Task: estimate the r²SCAN+rVV10 result for tetragonal AlGaAs₂(100) [zincblende (110)] with a cubic Laves phase MgCu₂(110) overlayer.
Answer: shortest distance across 2.35 Å and interface dipole -0.43 eV

Q: What does derived from DFT (r²SCAN) give for K₃Ti₂NH₃OF₁₅ (P1)?
A: The band gap of the r2SCAN run from which G0W0 starts is 2.19 eV.

Q: What does r²SCAN+U and HSE06 give for PrCrTeO6 (P-31c)?
A: The highest polar longitudinal frequency is 741 cm-1.

Task: estimate the hybrid DFT (HSE06) result for a H interstitial defect in TiS₃ (titanium trisulfide) (P2₁/m).
Answer: transition level above valence band (+1/0) 1.00 eV and transition level below conduction band (+1/0) 0.09 eV

Q: What does DFT (r2SCAN) give for ScZrIrPd (F4̄3m)?
A: The electrons per atom (filled shells, Pd 4d) is 9.3 and the band centre from the Fermi level (filled shells, Pd 4d) is -3.88 eV.

Q: What does PBEsol+SOC give for VIr7 (P-6m2)?
A: The calculated band gap is 0.00 eV.

Task: estimate the DFT (r2SCAN) result for Ti₃VIr₂ (Pmmm).
Answer: mean Bader charge (Ti) 1.27 e, mean Bader charge (V) -0.38 e and mean Bader charge (Ir) -1.72 e

Task: estimate the r²SCAN+rVV10 result for RuO₂(110)/monolayer h-BN.
Answer: unrelaxed work of separation 0.350 J/m², spacing 2.577 Å, work function of the contact 5.483 eV and change of vacuum level on adding the sheet -0.183 eV

Task: estimate the r²SCAN+U result for PdCrSbO6 (P42nm).
Answer: bulk over shear modulus 2.48, longitudinal sound speed 7.29 km/s, transverse sound speed 3.73 km/s, mean sound speed 4.18 km/s, Debye temperature 564 K and minimum lattice thermal conductivity 1.7 W/(m K)

Q: What does DFT (r2SCAN) give for BaPdAu₁₁ (C2/m)?
A: The nearest neighbours (Au–Au) is 2.73 Å, the nearest neighbours (Pd–Au) is 2.79 Å and the nearest neighbours (Ba–Au) is 3.32 Å.

Task: estimate the r²SCAN+rVV10 result for t-ZrO₂(001) with a tetragonal TaMoN(001) overlayer (remark: this method failed a lab check: work of separation).
Answer: work of separation 2.44 J/m²

Task: estimate the DFT (r2SCAN) result for K5Na3Mo4O16 (P1).
Answer: nearest neighbours (Mo–O) 1.75 Å, nearest neighbours (Na–O) 2.30 Å and nearest neighbours (K–O) 2.55 Å

Task: estimate the DFT (r2SCAN) result for PbCdSe₂ (R3̄m).
Answer: calculated smallest direct gap 1.139 eV

Task: estimate the r²SCAN+rVV10 result for CsKNa₂I₄ (P2/m).
Answer: mean Bader basin volume (Cs) 39.2 Å³, mean Bader basin volume (K) 24.0 Å³, mean Bader basin volume (Na) 10.8 Å³ and mean Bader basin volume (I) 59.9 Å³

Task: estimate the hybrid DFT (HSE06) result for GeSe₂O₆ (P2₁/c) (-1% biaxial strain in the (100) plane).
Answer: calculated band gap 5.86 eV
In the lab, unstrained GeSe2O6 (P21/c) shows a band gap of 5.27 eV (powder, optical diffuse reflectance).

Q: What does r²SCAN+rVV10 give for C6H8O4Zn (P2/c)?
A: The hole mass (at 20° from [10−1]) is 4.6 m_e, the hole mass (along b) is 5.6 m_e and the hole mass (at 10° from [101]) is 9.2 m_e.

Task: estimate the DFT (r2SCAN) result for Cs₂SrPb(CO₃)TeF₂ (P6̄m2).
Answer: volume 23.1 Å³/atom

Task: estimate the DFT (r2SCAN) result for RhPtCu₆ (P4/mmm).
Answer: mean Bader charge (Rh) -0.37 e, mean Bader charge (Pt) -0.69 e and mean Bader charge (Cu) 0.18 e

Q: What does r²SCAN+rVV10 with HSE06 band edges give for a trigonal MgCl₂(0001)/tetragonal HgI₂(001) stack?
A: The valence offset (film less substrate) is -2.70 eV and the conduction offset (film less substrate) is 2.53 eV.

Task: estimate the GFN1-xTB (tight binding) result for lacunar spinel Nb₄GaS₈.
Answer: volume 17.6 Å³/atom
In experiments on it, the volume is 19.14 Å³/atom (293 K, diffraction).

Task: estimate the r²SCAN with spin–orbit coupling result for BiTeSe3 (P21/m) (remark: The undoped crystal's own electrons and holes change the coefficient by 10 μV/K or more up to 10²¹ per cm³ at 300 K, up to 10²¹ at 600 K and up to 10²¹ at 900 K, and the second set's often at heavier doping and lower temperature too. Those values, of which some even have their sign reversed, hang on the overlap, and on giving electrons and holes the same relaxation time. r2SCAN can close a real gap. HSE06 gives these bands no gap).
Answer: undoped conductivity over relaxation time (best conducting, 300 K) 160 ×10¹⁸ per Ω m s, undoped conductivity over relaxation time (best conducting, 600 K) 170 ×10¹⁸ per Ω m s, undoped conductivity over relaxation time (best conducting, 900 K) 180 ×10¹⁸ per Ω m s, undoped conductivity over relaxation time (second, 300 K) 52 ×10¹⁸ per Ω m s, undoped conductivity over relaxation time (second, 600 K) 51 ×10¹⁸ per Ω m s and undoped conductivity over relaxation time (second, 900 K) 50 ×10¹⁸ per Ω m s

Q: What does DFT (r2SCAN) give for NaAg₂TeCl₈ (P2/m)?
A: The Curie temperature is 33 K, the mean field temperature is 280 K and the magnon bandwidth is 1210 meV.

Task: estimate the r²SCAN+rVV10 result for YICl₂ (C2/m).
Answer: field gradient Vzz (Cl) -3.93 ×10²¹ V/m², field gradient's asymmetry (Cl) 0.56, quadrupole coupling size (Cl) 7.77 MHz and highest NQR line (Cl) 4.09 MHz

Q: What does DFT (r2SCAN) give for TiGe₂O₆ (C2/c)?
A: The electrons per atom (filled shells, Ti 3d) is 1.9, the band centre from the valence band top (filled shells, Ti 3d) is -2.89 eV, the electrons per atom (filled shells, Ge 4s) is 0.5, the band centre from the valence band top (filled shells, Ge 4s) is -7.11 eV, the electrons per atom (filled shells, Ge 4p) is 0.9 and the band centre from the valence band top (filled shells, Ge 4p) is -3.91 eV.